Simulation summary

r²SCAN+U predicts that trigonal NbVF₆ (niobium vanadium fluoride) (P312) has a largest atomic moment of 2.21 μB and a magnetisation of 0.44 T.
r2SCAN gives orthorhombic BaGaSbO (Pmc2₁) a density of 5.48 g/cm³, an energy above competing phases of -59 meV/atom and a cohesive energy of 4.23 eV/atom.
phonons alone in r²SCAN, at 300 K predicts that tetragonal Zr-Nb-Tc compound ZrNbTc (I4mm) has a mean free path of electrons at 300 K in r2SCAN of 9.0 nm.
When ScAgO2 (R-3m) is measured, the optical gap is 3.8 eV (powder, diffuse reflectance). HSE06 gives hexagonal ScAgO₂ (scandium silver oxide) (P6₃/mmc) a calculated band gap of 3.7 eV.
PBEsol gives InPd (P-6m2) a resistivity times mean free path, ρλ (in the basal plane) of 9.980 10⁻¹⁶ Ω m² and a resistivity times mean free path, ρλ (along c) of 8.512 10⁻¹⁶ Ω m².
PBE+U linear response, mean field predicts that K2NiF4-type Sr₂FeO₄ (transition: Curie) has a mean-field Curie temperature by linear response of 731 K.
PBEsol gives In2GaP2As (I-4m2) a formation energy of -0.2 eV/atom.
r2SCAN predicts that monoclinic ScAlN₂ (scandium aluminum nitride) (Cm) (remark: doubtful: it includes the strain energy of another functional's geometry) has a formation energy of -1.7 eV/atom.
r2SCAN predicts that orthorhombic Ca₂HfO₄ (calcium hafnium oxide) (Pbam) has a density of 5.84 g/cm³, an energy above competing phases of 3 meV/atom and a cohesive energy of 6.65 eV/atom.
PBEsol gives D022 VAl3 (I4/mmm) (+2% biaxial strain in the (001) plane) (remark: doubtful) a density of states within about 0.2 eV of the Fermi level of 0.222 states/eV per atom.
r2SCAN gives K2TlSbO3 (Cm) a net magnetic moment of 0.0 μB/atom.
When MoSi2 (I4/mmm) is measured, the bulk modulus is 193.5 GPa (tetragonal, about 96% dense, 6.041 g/cc). PBE gives alpha-molybdenum disilicide a bulk modulus of 206 GPa.
r2SCAN gives tetragonal Na₂LuBiS₄ (sodium lutetium bismuth sulfide) (I4̄m2) an electronic permittivity by r2SCAN of 8.69.
r2SCAN gives cubic Laves phase LaAl2 (Fd-3m) a logarithmic mean energy of the phonons that couple in r2SCAN of 15.5 meV, a London penetration depth without defects in r2SCAN of 67 nm, a coherence length without defects in r2SCAN of 120 nm, a spread of the superconducting gap over the Fermi surface in r2SCAN of 21 % and a product of λ and the phonons' mean square energy in r2SCAN of 239 meV².
PBEsol gives trigonal WMoCSi (P3m1) a lowest optical phonon at the zone centre (negative if imaginary) of 169.0 cm⁻¹, a resistivity from phonons at 300 K (in the basal plane) of 26.62 μΩ cm, a resistivity from phonons at 300 K (along c) of 13.77 μΩ cm, an electron-phonon coupling constant λ of 0.313 and an electrons' mean free path at 300 K of 7.973 nm.
PBEsol with the coupling to phonons predicts that monoclinic Rh₂IrO₆ (rhodium iridium oxide) (C2/m) has a Sommerfeld coefficient γ of 10.68 mJ/(mol K²).